Computed values

Calculations on Ca2Ge7O16 (P-4b2) with r2SCAN yield a highest mode slope of 2.8 cm-1/GPa, a highest mode Gruneisen parameter of 0.39, a least Gruneisen parameter of modes from 50 cm-1 of -1.9 and a bulk modulus of 124 GPa.

With r2SCAN+rVV10, we obtain for CdGa4Sb4Se (R3m) a highest mode slope of 5.3 cm-1/GPa, a highest mode Gruneisen parameter of 1.20, a least Gruneisen parameter of modes from 50 cm-1 of 0.9 and a bulk modulus of 55 GPa.

Calculations on TmCuSi (P63/mmc) with r2SCAN yield a highest mode slope of 4.7 cm-1/GPa, a highest mode Gruneisen parameter of 1.38, a least Gruneisen parameter of modes from 50 cm-1 of 0.8 and a bulk modulus of 102 GPa.

Calculations on CaGeO3 wollastonite (P-1) with r2SCAN yield a highest mode slope of 8.0 cm-1/GPa, a highest mode Gruneisen parameter of 0.73, a least Gruneisen parameter of modes from 50 cm-1 of -3.5 and a bulk modulus of 86 GPa. As measured, it has a bulk modulus of 82 GPa (wollastonite).

With r2SCAN, we obtain for Co6AlGe (P4/mmm) a highest mode slope of 3.1 cm-1/GPa, a highest mode Gruneisen parameter of 1.66, a least Gruneisen parameter of modes from 50 cm-1 of 1.0 and a bulk modulus of 191 GPa.

With r2SCAN+U, we obtain for spinel CoCr2O4 (Fd-3m) a highest mode slope of 4.4 cm-1/GPa, a highest mode Gruneisen parameter of 1.28, a least Gruneisen parameter of modes from 50 cm-1 of -0.31 and a bulk modulus of 199 GPa. When CoCr2O4 (Fd-3m) is measured, the bulk modulus is 209 GPa (powder, synchrotron XRD in diamond anvil cell).

With r2SCAN+U, we obtain for NiV2Te2O10 (P-1) a highest mode slope of -4.7 cm-1/GPa, a highest mode Gruneisen parameter of -0.34, a least Gruneisen parameter of modes from 50 cm-1 of -0.39 and a bulk modulus of 65 GPa.

With r2SCAN, we obtain for pyrite-type MgO2 a highest mode slope of 3.9 cm-1/GPa, a highest mode Gruneisen parameter of 0.61, a least Gruneisen parameter of modes from 50 cm-1 of 0.11 and a bulk modulus of 143 GPa.

Calculations on ZrCr2 (Cmcm) with r2SCAN yield a highest mode slope of 4.6 cm-1/GPa, a highest mode Gruneisen parameter of 1.24, a least Gruneisen parameter of modes from 50 cm-1 of 0.8 and a bulk modulus of 84 GPa. Measurements on ZrCr2 (C15, Fd-3m) find a bulk modulus of 162 GPa.

Calculations on CaCu3Ru4O12 (Im-3) with r2SCAN yield a highest mode slope of 4.8 cm-1/GPa, a highest mode Gruneisen parameter of 1.87, a least Gruneisen parameter of modes from 50 cm-1 of -0.79 and a bulk modulus of 237 GPa.

With r2SCAN+rVV10, we obtain for PtSe2 (R-3m) a highest mode slope of 2.0 cm-1/GPa, a highest mode Gruneisen parameter of 0.23, a least Gruneisen parameter of modes from 50 cm-1 of 0.07 and a bulk modulus of 28 GPa.

Calculations on CuBe2GaTe4 (I-42m) with r2SCAN+rVV10 yield a highest mode slope of 9.3 cm-1/GPa, a highest mode Gruneisen parameter of 1.18, a least Gruneisen parameter of modes from 50 cm-1 of -0.6 and a bulk modulus of 60 GPa.